Computed values

We ran r2SCAN meta-GGA on IrSn4 (P3_121) (absolute temperature 300 K) (remark: metallic, and in good metals electrons carry most of the heat; the lattice part leaves out scattering by electrons, so may be too high) and found that its lattice thermal conductivity κL in the a direction is 2.8 W/m·K, its κ_lat (b axis) is 2.8 W/m·K and its lattice thermal conductivity along the c axis is 3.3 W/m·K.
We ran r2SCAN meta-GGA on Nb4CuSi (P4/mcc) and found that its L* (CIELAB colour) is 81, its CIELAB a* is 0.00, its b* value is 5 and its chroma in the CIE L*a*b* colour space is 5.
We ran r²SCAN+rVV10 on Y4MgS2 (Cmcm) (remark: metallic, and in good metals electrons carry most of the heat) and found that its bulk modulus divided by modulus of rigidity is 1.88, its longitudinal sound velocity vL is 5.22 km/s, its speed of sound (transverse waves) is 2.91 km/s, its average elastic wave velocity vm is 3.24 km/s, its Debye temperature (ΘD) is 329 K and its lower limit of lattice thermal conductivity is 0.71 W/m·K.
We ran r2SCAN meta-GGA on CsRbAu2 (Amm2) and found that its magnetization M is 0.00 μB per atom.
We ran r2SCAN meta-GGA on MnPd7As2 (I4/mmm) and found that its magnetization M is 0.47 μB per atom.
When C10H12Ag2N2O6S8 (P2_1/c) is calculated with r²SCAN+rVV10, the EFG tensor eigenvalue Vzz for Ag is 8.99 ×10²¹ V/m², the EFG asymmetry parameter η at the Ag site is 0.66, the EFG tensor eigenvalue Vzz for N is 0.47 ×10²¹ V/m², the EFG asymmetry parameter η at the N site is 0.94, the magnitude of CQ(N) is 0.234 MHz and the highest-frequency N NQR line is 0.231 MHz.
When Y4Cd2MgZnAs4O4 (I-42m) is calculated with GGA-PBEsol (remark: doubtful), the static dielectric constant is 27.9.
We ran r²SCAN+rVV10 with HSE06 band edges on the hexagonal InN(11-20)/cubic BP(111)B interface and found that its valence-band offset (InN minus BP) is -0.543 eV and its conduction-band offset (InN minus BP) is -1.81 eV.
We ran SOGGA on TiVNi6 (Cmmm) and found that its E_form is -0.36 eV/atom.
When the interface of PbTi0.25Ge0.75O3 with K0.5Ag0.5SbO3, coherently strained to (001)-oriented PbTi0.25Ge0.75O3 is calculated with a dielectric-dependent hybrid+SOC (remark: this method failed a lab check: barrier for electrons), the conduction-band offset (K0.5Ag0.5SbO3 minus PbTi0.25Ge0.75O3) is -1.991 eV.
We ran r²SCAN+U on BaCo2Si2O7 (C2/c) (at 600 K) and found that its lattice thermal conductivity κL in the a direction is 0.88 W/m·K, its κ_lat (b axis) is 1.3 W/m·K and its lattice thermal conductivity along the c axis is 1.3 W/m·K.
We ran r2SCAN meta-GGA on Sm3TaO7 (C222_1) and found that its average Sm vibrational frequency ωav is 139 cm-1, its average Ta vibrational frequency ωav is 177 cm-1 and its average O vibrational frequency ωav is 415 cm-1.
When Co2O(PO4) (I4_1/amd) is calculated with r²SCAN+U, the mean Bader effective charge QB of Co is 1.58 e, the mean Bader effective charge QB of P is 3.90 e and the mean Bader effective charge QB of O is -1.41 e.
When BaIn6Br8 (P-3) is calculated with r²SCAN+rVV10, the magnitude of CQ(In) is 112 MHz and the highest-frequency In NQR line is 18.7 MHz.
We ran r²SCAN+rVV10 on ML SnSe contacted by Au(111) and found that its unrelaxed work of adhesion is 0.880 J m⁻², its interfacial spacing is 2.74 Å, its WF of the contact is 5.32 eV and its shift of the vacuum level caused by the 2D overlayer is -0.834 eV.
In experiments on unstrained Ba3Sc2Cu2O5S2 (I4/mmm), the band gap is 3.27 eV (powder, diffuse reflectance). We ran evGW@r²SCAN on Ba3Sc2Cu2O5S2 (I4/mmm) (uniaxial [001] strain of -0.75%) and found that its calculated Eg^dir is 3.185 eV.
When Ba2CaCuMo2F14 (C2/c) is calculated with r²SCAN+U, the calculated E_gap is 1.34 eV.
We ran r²SCAN+rVV10 on Pb2GeSbS5 (Cmc2_1) and found that its Fermi-level density of states is 0.11 per eV per atom.
We ran r²SCAN shifted to the HSE06 gap on Na2BO2(OH) (Pnma) and found that its refractive index extrapolated to infinite wavelength is 1.51, its ion-clamped dielectric constant is 2.28, its refractive index at 589 nm is 1.52, its static electronic birefringence is 0.079, its birefringence at 589 nm is 0.082 and its Abbe value is 67.
We ran r2SCAN meta-GGA on the point defect Y_Ba (18-fold site) in Ba3Ir4Ge16 (Fmmm) (1 of 6 replaced) and found that its D(E) averaged from about 0.4 eV below to about 0.4 eV above EF is 0.420 states/eV per atom.
When amorphous As30Ge12S32Te26 is calculated with r²SCAN+rVV10 (remark: a learned potential made the glass), the Born effective charge averaged over As atoms is 1.08 e, the Born effective charge averaged over Ge atoms is 2.65 e, the Born effective charge averaged over S atoms is -1.64 e and the Born effective charge averaged over Te atoms is -0.46 e.
We ran r²SCAN+U on KFeSiO4 (P6_3) and found that its ΔE_hull is 0.0 meV/atom and its theoretical density is 2.89 g/cm3.
We ran r2SCAN meta-GGA on BeZn2CdTe4 (P-42m) (lattice fixed to that of BeMgZn2Te4) and found that its lowest zone-centre optic mode frequency (negative when imaginary) is 48.38 cm-1.
When CaPt4Sb2 (P42/mnm) is calculated with r2SCAN meta-GGA, the interband part of Im ε(ω) at a photon energy of 0.5 eV is 60, the interband part of Im ε(ω) at a photon energy of 0.75 eV is 72, the interband part of Im ε(ω) at a photon energy of 1 eV is 35, the interband part of Im ε(ω) at a photon energy of 1.25 eV is 32, the interband part of Im ε(ω) at a photon energy of 1.5 eV is 23 and the interband part of Im ε(ω) at a photon energy of 2 eV is 15.